r²SCAN+rVV10 gives Y2Ag3GeTe6 (C2/m, #12) an electric field gradient V_zz at Y of -1.10 ×10²¹ V/m², an EFG asymmetry parameter η at the Y site of 0.79, an electric field gradient V_zz at Ge of 3.19 ×10²¹ V/m², an EFG asymmetry parameter η at the Ge site of 0.02, a magnitude of the Ge quadrupole coupling constant of 15.1 MHz and a position of the highest-frequency peak in the germanium NQR spectrum of 2.52 MHz.
r²SCAN with HSE06 band edges predicts that a C atom occupying a N lattice site in orthorhombic zinc silicon nitride (site 4a: 0.11 0.15 0.41) has a zero-phonon line (ZPL) for electron capture at q = 0 of 2.99 eV, a relaxation energy E_rel (electron capture, initial charge 0) of 0.61 eV, an average phonon energy ⟨ħω⟩ for electron trapping at a defect of charge 0 of 77 meV, a lower bound on the Huang–Rhys factor S for electron capture in charge state 0 of 8.0, a classical barrier for nonradiative electron capture in the 0 charge state of 2.30 eV and a peak emission energy E_em for electron capture at charge 0 (if radiative) of 2.38 eV.
MS-PBEl gives CrIr2Co (Pmmn, #59) an average DOS within approximately ±0.2 eV of the Fermi level of 0.894 states/eV per atom.
DFT (r2SCAN) predicts that UMn2Si2 (I4/mmm, #139) has a U 6d PDOS at E_F (states/eV/U atom) of 0.28, a U 5f PDOS at E_F (states/eV/U atom) of 0.67, a Mn 3d PDOS at E_F (states/eV/Mn atom) of 0.34 and a Si 3p PDOS at E_F (states/eV/Si atom) of 0.096.
DFT (r2SCAN) predicts that Ba3Mg7Ga4 (C2/m) has a σ_abs/V for a small spherical nanoparticle in water at λ = 400–700 nm of 19 μm²/μm³ and a σ_abs/V for a small spherical nanoparticle in water at λ = 700–1350 nm of 5.2 μm²/μm³.
r²SCAN+rVV10 gives GeSb2Se4 (R3m, #160) a root mean square atomic displacement (Ge, ∥ c, 298 K) of 0.122 Å, a u_rms of Ge perpendicular to c at 298 K of 0.118 Å, a root mean square atomic displacement (Sb, ∥ c, 298 K) of 0.151 Å, a u_rms of Sb perpendicular to c at 298 K of 0.107 Å, a root mean square atomic displacement (Se, ∥ c, 298 K) of 0.118 Å and a u_rms of Se perpendicular to c at 298 K of 0.107 Å.
DFT (r2SCAN) predicts that Co2Pd3O9 (P-1, #2) has a formation energy from the elements of -0.72 eV atom⁻¹.
r²SCAN+rVV10 gives TaCo2Cu (P4/mmm, #123) an average DOS within approximately ±0.4 eV of the Fermi level of 0.277 states/eV per atom.
DFT-LDA predicts that D022 VNi3 has a softest optical mode frequency at q = 0 (negative if unstable) of 220.0 cm-1.
DFT (r2SCAN) gives MgTa2O6 (Pmn21) (at 300 K) a frequency at which the normalised accumulated lattice thermal conductivity for 100 nm crystallites reaches 50% of 85 cm-1 and a frequency at which the normalised accumulated lattice thermal conductivity for 100 nm crystallites reaches 90% of 177 cm-1.
DFT (r2SCAN) gives Co9Si4B2 (I-42m, #121) an atomic volume of 9.9 Å3/atom.
GW (G0W0 from r²SCAN) predicts that ilmenite cadmium metatitanate has a computed direct band gap of 4.96 eV, a quasi-particle pole strength at the valence band top of 0.75, a QP weight at the CBM of 0.76, a computed E_g (with SOC) of 4.85 eV and a computed min. direct gap (incl. SOC) of 4.96 eV. Measurements on CdTiO3 (R-3) find a band gap of 4.03 eV (film, 174.85 nm, UV-Vis transmission) and a band gap of 3.98 eV (film, 125.07 nm, UV-Vis transmission).
r²SCAN+rVV10 predicts that Pm-3m HoTl (100) on an I4mm Pb2ZrTiO6 (110) [perovskite (100)] substrate (remark: this method failed a lab check: work of separation) has a work of separation of 3.33 J m⁻².
r²SCAN shifted to the HSE06 gap gives InGa2AlO6 (C2/c, #15) a long-wavelength refractive index of 1.84, an optical dielectric constant of 3.40, an index of refraction n for 589 nm light of 1.87, an optical birefringence (λ → ∞) of 0.045, a birefringence (λ = 589 nm) of 0.044 and an Abbe number V_d of 40.
DFT (r2SCAN) gives Tm2Pd2Pb (P4/mbm, #127) a temperature coefficient of resistance (TCR) at room temperature of 0.34 % per K, a specific electrical resistance at 77 K of 5.4 μΩ·cm, a ρ_wire (8 nm, 300 K, best of three axes) of 22 μΩ·cm, a current-weighted average electron MFP ⟨ℓ⟩ at room temperature of 6.6 nm, a Drude relaxation time at room temperature of 9.2 fs and an electronic thermal conductivity from the Wiedemann–Franz law at room temperature of 30 W/(m·K).
DFT (r2SCAN) predicts that the (011) surface of MnCo2B (Pnma) has a surface formation energy of 2.63 J m⁻².
DFT (r2SCAN) predicts that cubic double perovskite barium zinc tungstate (at 600 kelvin) has a frequency ω at which the normalized cumulative κ_L reaches 50% of 79 cm-1 and a frequency ω at which the normalized cumulative κ_L reaches 90% of 392 cm-1.
r²SCAN+rVV10 with dielectric-dependent hybrid r²SCAN band edges predicts that an I-42d CdSnP2 (110)/I-42d ZnSnAs2 (110) junction (remark: not checked against measurements) has a valence band discontinuity ΔE_v (positive if higher in the film) of -0.43 eV and a conduction band discontinuity ΔE_c (positive if higher in the film) of 0.23 eV.
DFT (r2SCAN) gives InGa5Sn (P4/mmm, #123) a formation energy from the elements of 0.17 eV atom⁻¹.
hybrid DFT (HSE06) predicts that L21 Ru2NbAl has a computed bandgap of 0.19 eV.
r²SCAN+rVV10 gives the (10-10) surface of Y6GaBi2 (P-62m) (ending in Y over Bi) an Y magnetic moment (topmost sites, within atomic spheres) of 0.51 Bohr magnetons.
DFT (r2SCAN) predicts that CaCu5-type ThCo5 has a ρλ product along the least favorable axis of 17.4 ×10⁻¹⁶ Ω m² and a spin polarization of the current of 44 %.
DFT (r2SCAN) gives La2Pt4Ga3Ge (P-4m2, #115) a bare Drude plasma energy of 4.25 eV, a lowest bare plasma energy over all polarisations of 2.57 eV, an energy of the lowest plasmon mode of 13.21 eV, a LSPR quality factor −ε′/ε″ (λ = 633 nm) of 0.48, a solar absorptivity of the opaque material of 38 % and a luminous transmittance of a 10 nm thick film of 36 %.
hybrid DFT (HSE06) predicts that Ba3Eu2MoO9 (C2/m) has a computed direct band gap of 2.97 eV.
DFT (r2SCAN) predicts that Zr4FeCo (I422) has an average energy of a set of vacancies of 2.43 eV.
r²SCAN+rVV10 gives the (100) surface of K2HgSnSe4 (I-42m) a surface IP of 5.88 eV.
hybrid DFT (HSE06) gives neutral antisite Ta on the Ru sublattice (next to 8 Ru and 4 Ti) in TiTaRu6 (P4/mmm, #123) (simulation box of 32 atoms) an average DOS within approximately ±0.4 eV of the Fermi level of 0.778 states/eV per atom.
hybrid DFT (HSE06) predicts that LaCoNiAs2 (I-4m2) (-2% uniaxial strain along [001]) (remark: doubtful; without LO-TO splitting) has a maximum zone-center phonon frequency (no LO-TO splitting) of 220 cm-1.
DFT (r2SCAN) predicts that RuRh5Pt6 (Immm, #71) has a computed E_g (with SOC) of 0.00 eV.
r²SCAN with HSE06 band edges gives AgTl on an a-SiO2 substrate (remark: a learned potential made the glass; doubtful) a Schottky barrier to the valence band of 5.482 eV.
DFT (r2SCAN) predicts that YFeRhSi2 (I-4m2, #119) has a net spin moment of 0.00 μ_B/atom.
r²SCAN+rVV10 gives LiYUSe4 (Imma, #74) an abs(m_spin) on U (SOC) of 1.88 Bohr magnetons.